Calculated properties

Q: What does r²SCAN give for ZrIrSb (F-43m) (300 K)?
A: The lattice thermal conductivity κL is 20 W/m-K, the isotopically pure κph is 20 W/m-K, the lattice thermal conductivity including grain-boundary scattering (100 nm grains) is 11 W/m-K, the lattice component of thermal diffusivity is 10 mm²/s, the volumetric heat capacity at constant volume is 1.86 MJ/(m³ K) and the heat-capacity-weighted anharmonic phonon linewidth as a percentage of frequency is 0.31.
Measurements on it find a thermal conductivity of 9.5 W/(m K) (polycrystal, 97% dense, 300 K, laser flash).

Q: What does r2SCAN+U give for Sr4FeNbO8 (Cmmm) (300 K)?
A: The lattice thermal conductivity κL is 2.2 W/m-K, the isotopically pure κph is 2.2 W/m-K, the lattice thermal conductivity including grain-boundary scattering (100 nm grains) is 2.0 W/m-K, the lattice component of thermal diffusivity is 0.91 mm²/s, the volumetric heat capacity at constant volume is 2.44 MJ/(m³ K) and the heat-capacity-weighted anharmonic phonon linewidth as a percentage of frequency is 7.1.

Q: What does r²SCAN give for Gd3CuSiS7 (P63) (300 K)?
A: The κ_lat (a axis) is 2.1 W/m-K, the lattice thermal conductivity along the b axis is 2.1 W/m-K and the lattice part of the thermal conductivity along c is 2.8 W/m-K.

Q: What does r2SCAN+rVV10 give for ZnGaAlTe4 (I-4) (300 K)?
A: The lattice thermal conductivity κL is 5.6 W/m-K, the isotopically pure κph is 5.7 W/m-K, the lattice thermal conductivity including grain-boundary scattering (100 nm grains) is 3.0 W/m-K, the lattice component of thermal diffusivity is 4.3 mm²/s, the volumetric heat capacity at constant volume is 1.30 MJ/(m³ K) and the heat-capacity-weighted anharmonic phonon linewidth as a percentage of frequency is 0.79.

Task: estimate the r2SCAN+rVV10 result for InGa3Se4 (P63mc) (600 K).
Answer: lattice thermal conductivity κL 5.0 W/m-K, isotopically pure κph 5.1 W/m-K, lattice thermal conductivity including grain-boundary scattering (100 nm grains) 3.5 W/m-K, lattice component of thermal diffusivity 3.2 mm²/s, volumetric heat capacity at constant volume 1.59 MJ/(m³ K) and heat-capacity-weighted anharmonic phonon linewidth as a percentage of frequency 2.0

Task: estimate the r²SCAN result for HfSnO4 (I41md) (at 600 K).
Answer: κ_lat (a axis) 8.2 W/m-K, lattice thermal conductivity along the b axis 8.2 W/m-K and lattice part of the thermal conductivity along c 11 W/m-K

Q: What does r2SCAN+U give for CrOF3 (P41) (at 300 K)?
A: The κ_lat (a axis) is 1.4 W/m-K, the lattice thermal conductivity along the b axis is 1.4 W/m-K and the lattice part of the thermal conductivity along c is 1.4 W/m-K.

Q: What does r²SCAN give for BaB2S4 (P21/c) (600 K)?
A: The lattice thermal conductivity κL is 1.3 W/m-K, the isotopically pure κph is 1.3 W/m-K, the lattice thermal conductivity including grain-boundary scattering (100 nm grains) is 1.1 W/m-K, the lattice component of thermal diffusivity is 0.68 mm²/s, the volumetric heat capacity at constant volume is 1.89 MJ/(m³ K) and the heat-capacity-weighted anharmonic phonon linewidth as a percentage of frequency is 3.4.

Q: What does r2SCAN+rVV10 give for MgMnIn4Se8 (R3m) (300 K)?
A: The κ_lat (a axis) is 2.9 W/m-K, the lattice thermal conductivity along the b axis is 2.9 W/m-K and the lattice part of the thermal conductivity along c is 3.0 W/m-K.

Q: What does r²SCAN give for K2Na2CeO4 (C2/m) (at 600 K)?
A: The κ_lat (a axis) is 1.6 W/m-K, the lattice thermal conductivity along the b axis is 2.8 W/m-K and the lattice part of the thermal conductivity along c is 1.8 W/m-K.

Q: What does r²SCAN give for PdSi4P4 (P1) (600 K)?
A: The lattice thermal conductivity κL is 5.5 W/m-K, the isotopically pure κph is 5.5 W/m-K, the lattice thermal conductivity including grain-boundary scattering (100 nm grains) is 3.3 W/m-K, the lattice component of thermal diffusivity is 2.5 mm²/s, the volumetric heat capacity at constant volume is 2.19 MJ/(m³ K) and the heat-capacity-weighted anharmonic phonon linewidth as a percentage of frequency is 1.7.

Task: estimate the r²SCAN result for BeS (P42/mnm) (at 600 K).
Answer: lattice thermal conductivity κL 27 W/m-K, isotopically pure κph 28 W/m-K, lattice thermal conductivity including grain-boundary scattering (100 nm grains) 17 W/m-K, lattice component of thermal diffusivity 11 mm²/s, volumetric heat capacity at constant volume 2.52 MJ/(m³ K) and heat-capacity-weighted anharmonic phonon linewidth as a percentage of frequency 1.4

Task: estimate the r²SCAN result for tetragonal silicon disulfide (I-42d) (300 K).
Answer: lattice thermal conductivity κL 15 W/m-K, isotopically pure κph 15 W/m-K, lattice thermal conductivity including grain-boundary scattering (100 nm grains) 8.8 W/m-K, lattice component of thermal diffusivity 9.6 mm²/s, volumetric heat capacity at constant volume 1.51 MJ/(m³ K) and heat-capacity-weighted anharmonic phonon linewidth as a percentage of frequency 0.54

Task: estimate the r2SCAN+U result for MgFeGeO4 (Imma) (300 K).
Answer: lattice thermal conductivity κL 20 W/m-K, isotopically pure κph 21 W/m-K, lattice thermal conductivity including grain-boundary scattering (100 nm grains) 11 W/m-K, lattice component of thermal diffusivity 6.9 mm²/s, volumetric heat capacity at constant volume 2.96 MJ/(m³ K) and heat-capacity-weighted anharmonic phonon linewidth as a percentage of frequency 1.3

Q: What does r2SCAN+U give for YCrTeO6 (P-31c) (at 300 K)?
A: The κ_lat (a axis) is 14 W/m-K, the lattice thermal conductivity along the b axis is 14 W/m-K and the lattice part of the thermal conductivity along c is 9.5 W/m-K.

Q: What does r2SCAN+rVV10 give for strontium phosphide (I-42d) (600 K)?
A: The lattice thermal conductivity κL is 0.81 W/m-K, the isotopically pure κph is 0.81 W/m-K, the lattice thermal conductivity including grain-boundary scattering (100 nm grains) is 0.71 W/m-K, the lattice component of thermal diffusivity is 0.60 mm²/s, the volumetric heat capacity at constant volume is 1.36 MJ/(m³ K) and the heat-capacity-weighted anharmonic phonon linewidth as a percentage of frequency is 5.9.

Task: estimate the r2SCAN+rVV10 result for anti-CdCl2-type diyttrium carbide (600 K).
Answer: lattice thermal conductivity κL 7.9 W/m-K, isotopically pure κph 7.9 W/m-K, lattice thermal conductivity including grain-boundary scattering (100 nm grains) 5.5 W/m-K, lattice component of thermal diffusivity 4.5 mm²/s, volumetric heat capacity at constant volume 1.75 MJ/(m³ K) and heat-capacity-weighted anharmonic phonon linewidth as a percentage of frequency 4.8

Q: What does r²SCAN give for SrGe2P2 (P42mc) (300 K)?
A: The κ_lat (a axis) is 1.6 W/m-K, the lattice thermal conductivity along the b axis is 1.6 W/m-K and the lattice part of the thermal conductivity along c is 1.5 W/m-K.

Task: estimate the r2SCAN+U result for NiAu2GeO4 (P2/m) (300 K).
Answer: κ_lat (a axis) 15 W/m-K, lattice thermal conductivity along the b axis 19 W/m-K and lattice part of the thermal conductivity along c 24 W/m-K

Q: What does r2SCAN+U give for CrSnO4 (C2/m) (at 600 K)?
A: The κ_lat (a axis) is 8.6 W/m-K, the lattice thermal conductivity along the b axis is 12 W/m-K and the lattice part of the thermal conductivity along c is 17 W/m-K.

Task: estimate the r²SCAN result for LuBiO3 (Pnma) (300 K).
Answer: κ_lat (a axis) 4.7 W/m-K, lattice thermal conductivity along the b axis 4.6 W/m-K and lattice part of the thermal conductivity along c 5.3 W/m-K

Task: estimate the r2SCAN+rVV10 result for Mg3TeSe2 (Cc) (300 K).
Answer: lattice thermal conductivity κL 9.6 W/m-K, isotopically pure κph 10 W/m-K, lattice thermal conductivity including grain-boundary scattering (100 nm grains) 4.7 W/m-K, lattice component of thermal diffusivity 7.1 mm²/s, volumetric heat capacity at constant volume 1.35 MJ/(m³ K) and heat-capacity-weighted anharmonic phonon linewidth as a percentage of frequency 0.70

Task: estimate the r²SCAN result for Ca10(AsO4)6Se (P-3) (300 K).
Answer: lattice thermal conductivity κL 1.4 W/m-K, isotopically pure κph 1.4 W/m-K, lattice thermal conductivity including grain-boundary scattering (100 nm grains) 1.3 W/m-K, lattice component of thermal diffusivity 0.60 mm²/s, volumetric heat capacity at constant volume 2.25 MJ/(m³ K) and heat-capacity-weighted anharmonic phonon linewidth as a percentage of frequency 3.8

Task: estimate the r²SCAN result for Ga2Se2S (Cc) (600 K).
Answer: κ_lat (a axis) 1.7 W/m-K, lattice thermal conductivity along the b axis 1.5 W/m-K and lattice part of the thermal conductivity along c 2.4 W/m-K

Q: What does r²SCAN give for PtScTaO6 (P42nm) (300 K)?
A: The κ_lat (a axis) is 15 W/m-K, the lattice thermal conductivity along the b axis is 15 W/m-K and the lattice part of the thermal conductivity along c is 16 W/m-K.

Task: estimate the r²SCAN result for thulium vanadate (I41/amd) (600 K).
Answer: lattice thermal conductivity κL 3.8 W/m-K, isotopically pure κph 3.8 W/m-K, lattice thermal conductivity including grain-boundary scattering (100 nm grains) 3.1 W/m-K, lattice component of thermal diffusivity 1.3 mm²/s, volumetric heat capacity at constant volume 2.94 MJ/(m³ K) and heat-capacity-weighted anharmonic phonon linewidth as a percentage of frequency 4.7

Task: estimate the r²SCAN result for GdY15O24 (C2) (at 300 K).
Answer: lattice thermal conductivity κL 11 W/m-K, isotopically pure κph 11 W/m-K, lattice thermal conductivity including grain-boundary scattering (100 nm grains) 5.4 W/m-K, lattice component of thermal diffusivity 5.0 mm²/s, volumetric heat capacity at constant volume 2.24 MJ/(m³ K) and heat-capacity-weighted anharmonic phonon linewidth as a percentage of frequency 1.3

Task: estimate the r²SCAN result for LiNbO3-type zinc metastannate (300 K).
Answer: κ_lat (a axis) 7.6 W/m-K, lattice thermal conductivity along the b axis 7.6 W/m-K and lattice part of the thermal conductivity along c 8.8 W/m-K

Task: estimate the r²SCAN result for YAlCO (P63mc) (at 300 K).
Answer: κ_lat (a axis) 20 W/m-K, lattice thermal conductivity along the b axis 20 W/m-K and lattice part of the thermal conductivity along c 21 W/m-K

Q: What does r²SCAN give for SrGa2B2O7 (Cmcm) (300 K)?
A: The lattice thermal conductivity along the b axis is 2.7 W/m-K and the lattice part of the thermal conductivity along c is 2.8 W/m-K.

Task: estimate the r²SCAN result for BaMg3(P2O7)2 (P21/c) (300 K).
Answer: κ_lat (a axis) 3.1 W/m-K, lattice thermal conductivity along the b axis 2.4 W/m-K and lattice part of the thermal conductivity along c 3.3 W/m-K

Q: What does r²SCAN give for gallium monoxide (P41212) (600 K)?
A: The lattice thermal conductivity κL is 4.2 W/m-K, the isotopically pure κph is 4.2 W/m-K, the lattice thermal conductivity including grain-boundary scattering (100 nm grains) is 2.9 W/m-K, the lattice component of thermal diffusivity is 1.8 mm²/s, the volumetric heat capacity at constant volume is 2.40 MJ/(m³ K) and the heat-capacity-weighted anharmonic phonon linewidth as a percentage of frequency is 3.9.